Calculated properties

AuBr [Cmcm], no spin by r2SCAN+rVV10 → density 8.35 g/cm³, cohesive energy 2.68 eV/atom; vs observed: AuBr (phase not stated): density 7.9 g/cm³, cohesive energy 122.3 kcal/mol (298 K)
barbosalite (Fe<sub>3</sub>P<sub>2</sub>O<sub>10</sub>H<sub>2</sub>), T/K = 300 by r2SCAN+U → frequency below which heat is carried in 100 nm grains (50%) 80 cm-1, frequency below which heat is carried in 100 nm grains (90%) 205 cm-1
orthorhombic Al<sub>16</sub>Pd<sub>9</sub>La<sub>2</sub> [Immm] by r²SCAN → unscreened plasma energy of free electrons 4.28 eV, least unscreened plasma energy over polarisations 2.61 eV, lowest plasmon 15.53 eV, plasmonic quality −ε1/ε2 at 633 nm 0.25, sunlight absorbed by an opaque piece 39 %, daylight through a 10 nm film 28 %
rhombohedral CaGa<sub>2</sub>O<sub>7</sub>B<sub>2</sub> [R32] by r²SCAN (remark: has imaginary modes; without LO-TO splitting) → highest zone-center phonon 1270 cm⁻¹
CoPtNi3Al3 [P4mm] by r2SCAN+rVV10 → density of states within about 0.2 eV of the Fermi level 0.537 states/eV per atom
Ag2BeSiSe4 [I-4] by r²SCAN → density 5.29 g/cm³, energy above competing phases 17 meV/atom, cohesive energy 3.52 eV/atom
rhombohedral YbRbSe<sub>2</sub> [R-3m], -0.5% biaxial strain parallel to (0001) by HSE (remark: doubtful: two programs disagree under PBEsol) → volume 29.4 Å³ per atom
trigonal Pt<sub>2</sub>YBaP<sub>2</sub> [P-3m1] by r²SCAN (remark: metallic, and in good metals electrons carry most of the heat) → bulk over shear modulus 2.35, longitudinal sound speed 4.37 km/s, transverse sound speed 2.28 km/s, mean sound speed 2.55 km/s, Debye temperature 273 K, minimum lattice thermal conductivity 0.64 W/(m K)
rhombohedral ZnTiF<sub>6</sub>·6H<sub>2</sub>O [R-3] by r2SCAN+rVV10 → field gradient Vzz (F) 4.18 ×10²¹ V/m², field gradient's asymmetry (F) 0.50
Ca5Sn3S11 [P-1], 119Sn Mössbauer spectrum by r2SCAN+rVV10 → mean isomer shift against CaSnO3 or SnO2 1.33 mm/s
V10Si6C [P-31m] by r²SCAN → plasma frequency 2.86 eV, rms Fermi velocity 2.28 ×10⁵ m/s, resistivity times mean free path 14.8 ×10⁻¹⁶ Ω m², lowest plasma frequency 2.83 eV, highest plasma frequency 2.93 eV, resistivity times mean free path along best axis 14.7 ×10⁻¹⁶ Ω m²
orthorhombic IrLa<sub>4</sub> [Pbcm] by GGA-PBEsol → formation energy -0.31 eV per atom
LaCoRu2B2 [Cmmm] by r²SCAN → bulk modulus 205 GPa
ZnHfS3 [R-3c] by HSE → electron effective mass 0.41 electron masses
tetragonal UAsSe [P4/nmm] by r²SCAN → unscreened plasma energy of free electrons 3.88 eV, least unscreened plasma energy over polarisations 0.38 eV, lowest plasmon 17.72 eV, sunlight absorbed by an opaque piece 52 %, daylight through a 10 nm film 60 %, width of hyperbolic range 0.36 eV
orthorhombic CdBiCsTe<sub>3</sub> [Cmcm] by r2SCAN+rVV10 → electron mass (along c) 0.055 m_e, electron mass (along a) 1.2 m_e, electron mass (along b) 33 m_e
rhombohedral Ti<sub>2</sub>S<sub>3</sub> [R-3m] by HSE → theoretical band gap 0.00 eV
monoclinic SiO<sub>2</sub> [Cm] by diffusion Monte Carlo on cohesion (with LDA's fixed nodes) → cohesive energy by diffusion Monte Carlo 6.487 eV per atom; vs observed: SiO2 (phase not stated): cohesive energy 6.25 eV per atom (from heats of formation and atomization)
orthorhombic In<sub>2</sub>ZrSc [Pmmm] by r²SCAN → resistivity times mean free path along worst axis 39.6 ×10⁻¹⁶ Ω m²
Cd4TeSe3 [Pmm2] by r2SCAN + SOC (remark: The undoped crystal's own electrons and holes change the coefficient by 10 μV/K or more up to 10¹⁸ per cm³ at 900 K, and the second set's often at heavier doping and lower temperature too. Those values hang on the gap, and on giving electrons and holes the same relaxation time. r2SCAN usually makes a gap too narrow. HSE06 gives these bands a gap of 1.16 eV) → undoped conductivity over relaxation time (600 K) 0.0020 ×10¹⁸ per Ω m s, undoped conductivity over relaxation time (900 K) 0.044 ×10¹⁸ per Ω m s
monoclinic Ag<sub>3</sub>P<sub>11</sub> [Cm], electron carriers by HSE06 + SOC → highest power factor over relaxation time (300 K) 15 ×10¹⁰ W/(m K² s), highest power factor over relaxation time (600 K) 31 ×10¹⁰ W/(m K² s), highest power factor over relaxation time (900 K) 43 ×10¹⁰ W/(m K² s)
trigonal InLi<sub>6</sub>Ba<sub>2</sub> [P-3m1] by GGA-PBEsol → density of states within about 0.2 eV of the Fermi level 0.568 states/eV per atom, elastic constant C11 26.61 GPa, elastic constant C12 10.65 GPa, elastic constant C13 10.92 GPa, elastic constant C33 23.93 GPa, elastic constant C44 -1.89 GPa
Ti3MoPd [Cmcm] by r²SCAN → interband ε2 (0.5 eV) 85, interband ε2 (0.75 eV) 76, interband ε2 (1 eV) 55, interband ε2 (1.25 eV) 47, interband ε2 (1.5 eV) 41, interband ε2 (2 eV) 34
hcp Gd by HSEsol → volume 33.3 Å³ per atom; vs observed: volume 33.05 Å³/atom (106 K, diffraction)
Ca2MgMoO6 [P21/c] by r²SCAN → electrons per atom (filled shells, Mo 4d) 3.3, band centre from the valence band top (filled shells, Mo 4d) -3.96 eV, electrons per atom (filled shells, O 2p) 5.1, band centre from the valence band top (filled shells, O 2p) -1.75 eV
monoclinic SnGe<sub>5</sub>S<sub>2</sub>Te<sub>4</sub> [Cm] by HSE → theoretical smallest direct gap 0.791 eV, hole mass (harmonic mean over directions) 0.197 m_e
Ca3Ag3Au [R-3] by r²SCAN → field gradient Vzz (Ca) -1.03 ×10²¹ V/m², field gradient's asymmetry (Ca) 0.48, quadrupole coupling size (Ca) 1.02 MHz, highest NQR line (Ca) 0.213 MHz, field gradient Vzz (Ag) 7.36 ×10²¹ V/m², field gradient's asymmetry (Ag) 0.33
trigonal V<sub>2</sub>O [P-3m1], same cell size and shape as Ti<sub>2</sub>O by HSE → density of states within about 0.2 eV of the Fermi level 0.670 states/eV per atom, mean Fermi velocity 3.028 10⁵ m/s
tetragonal MnSbO [P4/nmm] by r²SCAN → Neel temperature 464 K, mean field temperature 593 K, magnon bandwidth 93 meV
Sr2TmSbO6 [P21/c] by r²SCAN → vibrational free energy (50 K) 58 meV/atom, vibrational free energy (100 K) 56 meV/atom, vibrational free energy (200 K) 44 meV/atom, vibrational free energy (298 K) 24 meV/atom, vibrational free energy (600 K) -74 meV/atom, vibrational free energy (1000 K) -261 meV/atom
triclinic C<sub>16</sub>H<sub>13</sub>Cl [P-1] by r2SCAN+rVV10 → energy above hull 208 meV/atom, cohesive energy 5.13 eV/atom, density 1.37 g/cm³
monoclinic C<sub>14</sub>H<sub>18</sub>Cl<sub>4</sub> [P2<sub>1</sub>/c] by r2SCAN+rVV10 → electron density of states mass 8.5 m_e, effective density of conduction states at 300 K 6.2e+20 per cm³, distance to the next conduction band 0.00 eV, hole mass 17 m_e, hole density of states mass 8.8 m_e, effective density of valence states at 300 K 6.5e+20 per cm³